Calculated properties

PbCuF4 in I4/mcm; r2SCAN+U; volume 14.7 Å³ per atom
trigonal Cs₂Ga₆Ge₃Te₁₄ in No. 164; r2SCAN+rVV10; volume 33.9 Å³ per atom [lab value: volume = 33.63 Å³/atom (293 K, diffraction)]
monoclinic Ca₂CuP in No. 11; r2SCAN; volume 22.2 Å³ per atom
tetragonal HfTi₂Pd₄Sb₄ in No. 121; r2SCAN; volume 21.7 Å³ per atom
triclinic C₁₉H₁₃N in No. 2; r2SCAN+rVV10; volume 9.1 Å³ per atom
wurtz-kesterite Li₂ZnSnSe₄; r2SCAN; volume 24.9 Å³ per atom [lab value: volume = 24.45 Å³/atom (296 K, diffraction)]
IrAl3 in P63/mmc; r2SCAN; volume 15.3 Å³ per atom
tetragonal SrMgSb in No. 139, at 4 GPa; HSE06; volume 27.2 Å³ per atom
tetragonal InMg₅ in No. 123; r2SCAN; volume 22.8 Å³ per atom
Pb2SiS4 in P21/m; MS-B86bl; volume 26.6 Å³ per atom [lab value: Pb2SiS4 (P21/c): volume = 24.43 Å³/atom (diffraction)]
cubic NO₂; LDA; volume 11.1 Å³ per atom [lab value: volume = 12.94 Å³/atom (100 K, diffraction)]
monoclinic Rb₂AgCl₇ in No. 12; r2SCAN+rVV10; volume 28.9 Å³ per atom
InAlSb2 in Pmc21; r2SCAN+rVV10; volume 31.7 Å³ per atom
hexagonal ZnS in No. 186; PBEsol; volume 19.2 Å³ per atom [lab value: ZnS (16-layer polytype, P63mc): volume = 19.78 Å³/atom (diffraction)]
cubic PdAlSn in No. 216; r2SCAN+D3(BJ)-ATM; volume 19.3 Å³ per atom
monoclinic C₆Br₆ in No. 14; r2SCAN+D3(BJ); volume 21.0 Å³ per atom
monoclinic Sr₂AgAu₃ in No. 8; r2SCAN; volume 24.8 Å³ per atom
monoclinic Ba₂TiO₄ in No. 14; RPBE; volume 19.0 Å³ per atom [lab value: volume = 17.65 Å³/atom (diffraction)]
monoclinic Cs₃YAc₂S₆ in No. 12; r2SCAN+rVV10; volume 32.6 Å³ per atom
orthorhombic Mn₂WO₇ in No. 71; r2SCAN+U+rVV10; volume 11.0 Å³ per atom
BiPTe in Pnma; PET-MAD-S 1.6 (machine-learned potential); volume 29.6 Å³ per atom
elpasolite Cs₂NaYI₆; r2SCAN; volume 46.0 Å³ per atom
monoclinic Cu₂Ni₃Sn₂ in No. 12, +1.5% (001) biaxial strain; PET-OMat-S (machine-learned potential); volume 16.3 Å³ per atom
orthorhombic Am(BH₄)₂ in No. 43; r2SCAN; volume 10.2 Å³ per atom
cubic Rh₂ZnGa in No. 225; r2SCAN; volume 13.3 Å³ per atom
cubic Ta in No. 229, +1% uniaxial strain parallel to [001]; r2SCAN; volume 18.1 Å³ per atom [lab value: unstrained Ta (Im-3m): volume = 18.01 Å³/atom (diffraction)]
Ca8CuAu2 in Cm; r2SCAN; volume 32.4 Å³ per atom
wurtzite CdTe in No. 186; HSE06; volume 35.4 Å³ per atom [lab value: CdTe (F-43m): volume = 34.01 Å³/atom (diffraction)]
cubic Y₄Ir₇Ga₆ in No. 229; r2SCAN; volume 17.2 Å³ per atom
rhombohedral CsK₂PuI₆ in No. 146; r2SCAN+rVV10; volume 49.7 Å³ per atom
Ca6SnSiNF in F-43m; BEEF-vdW; volume 23.2 Å³ per atom
monoclinic NdTbGaAlO₆ in No. 4; HSE06; volume 10.9 Å³ per atom